DFT results

When C8H24Cl4N2Pb (Cmc21) is measured, the volume is 11.22 Å³/atom (293 K, diffraction). r2SCAN+rVV10 predicts that orthorhombic C8H24Cl4N2Pb in Cmc2_1, #36 has an average volume per atom of 10.7 Å3/atom. r2SCAN meta-GGA predicts that hexagonal CaPt3Sn2 in P6/mmm, #191 has a main component V_zz of the EFG tensor at Sn of -16.6 ×10²¹ V/m² and a quadrupole asymmetry parameter for tin of 0.00. r2SCAN meta-GGA predicts that tetragonal Rb5AuF8 in I-4, #82 has an E_above_hull of 44 meV/atom, an atomization energy per atom of 3.45 eV per atom, a mass density of 4.51 g/cm^3 and a heat of formation with spin-orbit effects included of -2.442 eV per atom. r2SCAN+U gives orthorhombic NaMoH2F8 in Cccm, #66 a ΔH_f of -2.43 eV per atom. r2SCAN meta-GGA predicts that Pd2Zn in Pnma has a plasma frequency of 4.6 eV, a root-mean-square Fermi velocity of 0.72 ×10⁶ m/s, a D(E_F) including both spins of 0.23 per eV per atom, an electron–phonon coupling constant λ of 0.12, a transport EPC parameter of 0.12 and a phonon energy at 50% of the integrated transport EPC strength λ_tr of 13 meV. rev-vdW-DF2 predicts that trigonal Hf3SeTe5 in P3m1, #156 has an average volume per atom of 29.0 Å3/atom. r2SCAN meta-GGA predicts that Y6IrZn5 in Cmmm has a real permittivity ε′ at 633 nm of 1.2 and an imaginary part of the dielectric function at 633 nm of 15. In the lab, SiO2 (P42/mnm) shows an optical gap of 8.75 eV (single crystal, 290 K, optical absorption threshold). HSE06 hybrid DFT predicts that SiO2 in P6222 has a calculated E_g^dir of 7.70 eV. HSE06 hybrid DFT predicts that orthorhombic LaAmZr2O7 in Imma, #74 has a calculated energy band gap of 3.24 eV. r2SCAN+rVV10 predicts that monoclinic SrYScTe4 in P2/m, #10 (temp. 600 K) has a cutoff frequency for 50% of the phonon heat transport of 45 cm⁻¹ and a cutoff frequency for 90% of the phonon heat transport of 106 cm⁻¹. GGA-PBEsol gives Ba2F5 in Ibam (remark: without LO-TO splitting) a maximum zone-center phonon frequency (no LO-TO splitting) of 278 cm⁻¹. HSE06 hybrid DFT predicts that tetragonal ScS4 in P4/mcc, #124 (remark: doubtful) has a density of states within about 0.2 eV of the Fermi energy of 0.172 states/eV per atom.